{"formula": "calcium ferrite-type CaAl₂O₄", "xc": "an estimate of Ce³⁺'s light (PBEsol ΔSCF and a learned potential's force constants)", "estimated Ce³⁺ Stokes shift [eV]": 0.34, "predicted full width at half maximum of each of the two Ce³⁺ emission sub-bands at 300 K [meV]": 239}
{"formula": "KLiGdF₅", "sg": "P2₁/c", "xc": "an estimate of Ce³⁺'s light (PBEsol ΔSCF and a learned potential's force constants)", "estimated Ce³⁺ Stokes shift [eV]": 0.23, "predicted full width at half maximum of each of the two Ce³⁺ emission sub-bands at 300 K [meV]": 192}
{"formula": "Rb₂NaYH₆", "sg": "Fm-3m", "xc": "an estimate of Ce³⁺'s light (r2SCAN+U ΔSCF and a learned potential's force constants)", "estimated Ce³⁺ Stokes shift [eV]": 0.21, "predicted full width at half maximum of each of the two Ce³⁺ emission sub-bands at 300 K [meV]": 300}
{"formula": "CaLu₂O₄", "sg": "Pnma", "xc": "an estimate of Ce³⁺'s light (r2SCAN+U ΔSCF and a learned potential's force constants)", "estimated Ce³⁺ Stokes shift [eV]": 0.40, "predicted full width at half maximum of each of the two Ce³⁺ emission sub-bands at 300 K [meV]": 249}
{"formula": "LiGdSi₂N₄", "sg": "Pca2₁", "xc": "an estimate of Ce³⁺'s light (r2SCAN+U ΔSCF and a learned potential's force constants)", "estimated Ce³⁺ Stokes shift [eV]": 0.32, "predicted full width at half maximum of each of the two Ce³⁺ emission sub-bands at 300 K [meV]": 240}